Calculated properties

| Compound | Space group | Case | Method | Remark | Result | observed |
|---|---|---|---|---|---|---|
| BaZr(BO3)2 | R-3, No. 148 | - | r²SCAN+rVV10 | - | shear modulus μ 42 GPa; Young modulus 112 GPa | - |
| delta-Pd2Al3 | - | - | rev-vdW-DF2 | - | volume per atom 16.2 Å³ per atom | - |
| tetragonal PbTiO3 | P4mm, No. 99 | at p = 10 GPa | DFT (PBEsol) | without LO-TO splitting | highest phonon wavenumber at q = 0 (without LO–TO splitting) 594 1/cm | PbTiO3 (tetragonal, P4mm) at ambient pressure: highest zone-centre phonon = 794 cm⁻¹ (single crystal, A1(LO3) mode, Raman) |
| Yb7Pb3H2 | I4/mmm | - | DFT (r2SCAN) | - | formation energy -0.62 eV atom⁻¹ | - |
| CuFeGe2O6 | C2/c, No. 15 | - | DFT (r2SCAN) | - | formation energy -1.49 eV atom⁻¹ | - |
| InGa2AlSb4 | Pmn2_1, No. 31 | - | r²SCAN+rVV10, averaged at 300 K | - | average hole effective mass 0.32 mₑ | - |
| NbO2F | Pma2, No. 28 | - | r²SCAN+rVV10 | - | computed band gap 2.61 eV | NbO2F (ReO3 type, Pm-3m): optical gap = 3.1 eV (diffuse reflectance) |
| LaZn | Pm-3m | - | DFT (PBEsol) | - | formation energy -0.28 eV atom⁻¹ | formation enthalpy = -60 kJ/mol, or -0.311 eV per atom (at 298 K, by solution calorimetry in tin) |
| BaNiHfSe3 | Cmcm, No. 63 | - | r²SCAN+rVV10 | - | magnetic moment per atom 0.00 μB per atom | - |
| VCl4 | P2/m, No. 10 | u: 4.7, double counting: following, kelvin: 600 | PBEsol+DMFT at 600 K with U = 4.7 eV, paramagnetic | - | gap in the paramagnetic DMFT spectral function 0.4 eV; largest screened local moment along one axis from paramagnetic DMFT 1.1 μB; largest equal-time local moment ⟨m_z²⟩^(1/2) from dynamical mean-field theory (DMFT) 1.75 μB | - |
| SnGeF6 | P3, No. 143 | - | DFT (r2SCAN) | - | formation energy -2.56 eV atom⁻¹ | - |
| Zn3Te4 | C2 | - | r²SCAN+rVV10 | - | computed Kane energy EP of the lowest direct interband transition 0.17 eV; computed absorption onset offset E_onset − Eg 0.62 eV | - |
| In2AlPSb2 | I-4m2, No. 119 | - | PET-OMat-S (machine-learned potential) | - | lowest zone-center optical phonon frequency (negative if imaginary) 46.36 1/cm; average κL at 300 K 14.35 W/m·K; κL perpendicular to c at 300 K 16.13 W/m·K; mean κ_lat of the monoisotopic crystal at T = 300 K 14.46 W/m·K | - |
| GaBP2 | P-4m2 | on the lattice of InBP2 | DFT (PBE) | - | computed band gap 0.24 eV | - |
| rock-salt LaSb | Fm-3m, No. 225 | ε_biax = -3% in the (001) plane, all other strains zero | DFT (PBEsol) | - | computed band gap 0.00 eV | unstrained LaSb (NaCl type, Fm-3m): band gap = 0 eV (a metal, no gap) |
| Li2In4S5 | P-3m1, No. 164 | - | r²SCAN+rVV10 | - | formation energy -0.87 eV atom⁻¹ | - |
| AlBN2 | P-4m2, No. 115 | ε_biax = +3% in the (001) plane | DFT (PBEsol) | - | bulk modulus B0 232 GPa | - |
| MgIn2 | - | (010) film, about 9 Å thick ({001} on the underlying tetragonal axes) | DFT (PBEsol) | - | a 3.357 Å; unit-cell parameter b 10.30 Å; average nearest-neighbor distance 3.170 Å; thickness d from the bottommost to the topmost atom 6.575 Å | - |
| RbGdCl4 | P-1, No. 2 | - | DFT (r2SCAN) | - | volume per atom 29.6 Å³ per atom | - |
| Ba2MoO5 | P4mm | - | at 0 K, r²SCAN | - | largest component of the clamped Pockels tensor 7.01 pm/V; maximum clamped electro-optic figure of merit n³r 54.8 pm/V; maximum clamped n³r/ε (ε along the applied field) 3.13 pm/V | - |
| Ca3SnN | Pnma, No. 62 | wavelength: 633, thickness: 10 | r²SCAN+rVV10 | - | reflectivity difference ΔR between polarisations at λ = 633 nm 11 points | - |
| calcite-type AlBO3 | R-3c, No. 167 | - | DD-RSH-CAM | - | computed band gap 10.39 eV | - |
| YRh4B4 | P42/nmc | - | DFT (r2SCAN) | - | shear modulus μ 100.5 GPa; Young modulus 265 GPa | - |
| ZrVC2 | R3m, No. 160 | - | DFT (r2SCAN) | - | volume per atom 13.8 Å³ per atom | - |